Laboratory data

[measured] C8H12Cl4FeN6 (P-1, 31 atoms per cell, 150 K, diffraction): unit-cell volume = 333 Å³
[measured] CsIO3 (R3m, hexagonal axes, 15 atoms per cell, 296 K, diffraction): unit-cell volume = 305.5 Å³
[measured] Ni2B (CuAl2 type (C16), I4/mcm, Z = 4, X-ray diffraction): unit-cell volume = 105.7 Å³
[measured] ZrGeIr (Pnma, Z = 4, polycrystal, powder X-ray diffraction): unit-cell volume = 199.2 Å³